{"formula": "PtY₂N₂", "sg": "I4/mmm", "xc": "DFT (PBEsol)", "remark": "without LO-TO splitting", "highest optical phonon frequency at Γ [cm^-1]": 641}
{"formula": "Sc₂HgSe₄", "sg": "P4̄2m", "case": "cell parameters taken from HgGa₂Se₄", "xc": "HSE06 hybrid DFT", "remark": "without LO-TO splitting", "highest optical phonon frequency at Γ [cm^-1]": 324}
{"formula": "Na₂Mg(SeO₄)₂·2H₂O", "sg": "P1̄", "xc": "r2SCAN meta-GGA", "remark": "without LO-TO splitting", "highest optical phonon frequency at Γ [cm^-1]": 3432}
{"formula": "half-Heusler RhTiSb", "xc": "r2SCAN meta-GGA", "remark": "without LO-TO splitting", "highest optical phonon frequency at Γ [cm^-1]": 230}
{"formula": "Mn₃Ir₃CrV", "sg": "P6̄m2", "case": "+2% axial strain in the [112̄0] direction", "xc": "SevenNet-l3i5 (machine-learned potential)", "remark": "without LO-TO splitting", "highest optical phonon frequency at Γ [cm^-1]": 322}
{"formula": "In8P4As3Sb", "sg": "P3m1", "xc": "MACE-MPA-0 (machine-learned potential)", "remark": "without LO-TO splitting", "highest optical phonon frequency at Γ [cm^-1]": 321}
{"formula": "Y₇LaO₁₂", "sg": "I2₁2₁2₁", "xc": "r2SCAN meta-GGA", "remark": "without LO-TO splitting", "highest optical phonon frequency at Γ [cm^-1]": 585}
{"formula": "NbTiSe₄", "sg": "P2/m", "case": "+1% equibiaxial strain in (001)", "xc": "r²SCAN+D3(BJ)", "remark": "without LO-TO splitting", "highest optical phonon frequency at Γ [cm^-1]": 309}
{"formula": "Pt2ZnGa2", "sg": "P-3m1", "xc": "PET-OMat-S (machine-learned potential)", "remark": "without LO-TO splitting", "highest optical phonon frequency at Γ [cm^-1]": 207}
{"formula": "Bi₃Ba₂", "sg": "Immm", "case": "-2% equibiaxial strain in (001)", "xc": "DFT (PBEsol)", "remark": "without LO-TO splitting", "highest optical phonon frequency at Γ [cm^-1]": 116}
{"formula": "Pt₂BaS₃", "sg": "P4₁2₁2", "xc": "r2SCAN meta-GGA", "remark": "without LO-TO splitting", "highest optical phonon frequency at Γ [cm^-1]": 445}
{"formula": "IrMo₂Si₃", "sg": "P4/mmm", "case": "+1% equibiaxial strain in (110)", "xc": "HSE03", "remark": "without LO-TO splitting", "highest optical phonon frequency at Γ [cm^-1]": 370}
{"formula": "Ca₄GeP₄", "sg": "P4₂/nmc", "xc": "r2SCAN meta-GGA", "remark": "without LO-TO splitting", "highest optical phonon frequency at Γ [cm^-1]": 357}
{"formula": "InGaAsN", "sg": "P3m1", "xc": "DFT (PBEsol)", "remark": "without LO-TO splitting", "highest optical phonon frequency at Γ [cm^-1]": 580}
{"formula": "MgNb2Ru3", "sg": "P4/mmm", "xc": "HISS", "remark": "without LO-TO splitting", "highest optical phonon frequency at Γ [cm^-1]": 357}
{"formula": "Ga₄Cd₃NiCa₂", "sg": "P4̄m2", "xc": "DFT (PBEsol)", "remark": "without LO-TO splitting", "highest optical phonon frequency at Γ [cm^-1]": 216}
{"formula": "YS2", "sg": "P21/c", "xc": "r2SCAN meta-GGA", "remark": "without LO-TO splitting", "highest optical phonon frequency at Γ [cm^-1]": 401}
{"formula": "MnSr₂N₃", "sg": "Cmce", "xc": "r2SCAN meta-GGA", "remark": "without LO-TO splitting", "highest optical phonon frequency at Γ [cm^-1]": 894}
{"formula": "PtRhSi", "sg": "F4̄3m", "xc": "r2SCAN meta-GGA", "remark": "without LO-TO splitting", "highest optical phonon frequency at Γ [cm^-1]": 357}
{"formula": "CdZnCu₂La₂", "sg": "P3̄m1", "xc": "MACE-MPA-0 (machine-learned potential)", "remark": "without LO-TO splitting", "highest optical phonon frequency at Γ [cm^-1]": 142}
{"formula": "SrLi₂Se₂", "sg": "P3̄m1", "xc": "DFT (PBEsol)", "remark": "without LO-TO splitting", "highest optical phonon frequency at Γ [cm^-1]": 352}
{"formula": "RuRhGa2", "sg": "P4/mmm", "xc": "r2SCAN meta-GGA", "remark": "without LO-TO splitting", "highest optical phonon frequency at Γ [cm^-1]": 262}
{"formula": "NaNdS₂O₈", "sg": "P1̄", "xc": "r2SCAN meta-GGA", "remark": "without LO-TO splitting", "highest optical phonon frequency at Γ [cm^-1]": 1184}
{"formula": "Co2PtNiSi2", "sg": "P-4m2", "xc": "PET-OMat-S (machine-learned potential)", "remark": "without LO-TO splitting", "highest optical phonon frequency at Γ [cm^-1]": 412}
{"formula": "BaP₃", "sg": "C2/m", "xc": "DFT (PBEsol)", "remark": "without LO-TO splitting", "highest optical phonon frequency at Γ [cm^-1]": 443}
{"formula": "Ti2NbMoAl4", "sg": "Pmmm", "xc": "SevenNet-0 (machine-learned potential)", "remark": "doubtful: it relaxed to a cell whose proportions differ from the given one's by over 8%; without LO-TO splitting", "highest optical phonon frequency at Γ [cm^-1]": 297}
{"formula": "In₂NbTa₂Se₆", "sg": "R32", "xc": "DFT (PBEsol)", "remark": "without LO-TO splitting", "highest optical phonon frequency at Γ [cm^-1]": 281}
{"formula": "AlAgPdHf", "sg": "F4̄3m", "case": "10 GPa", "xc": "SevenNet-0 (machine-learned potential)", "remark": "without LO-TO splitting", "highest optical phonon frequency at Γ [cm^-1]": 259}
{"formula": "Ba₂MnO₆H₆", "sg": "P2₁/c", "xc": "r²SCAN+U", "remark": "without LO-TO splitting", "highest optical phonon frequency at Γ [cm^-1]": 3715}
{"formula": "monoclinic lanthanum cobalt manganese oxide", "xc": "r²SCAN+U", "remark": "without LO-TO splitting", "highest optical phonon frequency at Γ [cm^-1]": 629, "experimental value": "highest zone-centre phonon = 646 cm⁻¹ (polycrystal, 300 K, Raman)"}
{"formula": "NiPt₃Fe₂", "sg": "P4/mmm", "xc": "DFT (PBEsol)", "remark": "without LO-TO splitting", "highest optical phonon frequency at Γ [cm^-1]": 266}
{"formula": "VZr₉O₂₀", "sg": "P1", "xc": "r²SCAN+U", "remark": "without LO-TO splitting", "highest optical phonon frequency at Γ [cm^-1]": 747}